Simulation summary

Compound  Symmetry  Case  Functional  Atomic volume [Å^3/atom]  experimental value
rhombohedral Na₂ReCl₆  R3̄  -  r2SCAN+rVV10  24  -
monoclinic PbCu₂O₃  P2/m  -  SevenNet-0 (machine-learned potential)  14  -
trigonal Rb₃ClBr₂  P3̄m1  -  vdW-DF3-opt2  38  -
monoclinic Bi₂Si₂O₇  C2/m  at a pressure of 12 GPa  GGA-PBEsol  12  -
Au2CrO2  P-3m1  +0.5% biaxial strain in the (0001) plane  GGA-PBEsol  13  -
SrTeO3  C2  -  r2SCAN meta-GGA  18  volume 17.89 Å³/atom (295 K, diffraction)
orthorhombic TaNbB₃  Amm2  +0.5% [010] uniaxial strain  r2SCAN meta-GGA  10  -
tetragonal LaSc₅Al₄  P4/mmm  -  r2SCAN meta-GGA  21  -
orthorhombic TaRhPt  Imm2  -  r2SCAN+SOC  15  -
tetragonal LiAgAl₂Te₄  I4̄2m  -  BEEF-vdW  31  -
wurtzite cadmium(II) telluride  P6₃mc  +0.5% [0001] uniaxial strain  optB88-vdW  37  unstrained CdTe (F-43m): volume 34.01 Å³/atom (diffraction)
trigonal SrSn₂Se₃  P3̄m1  -  r2SCAN+rVV10  28  -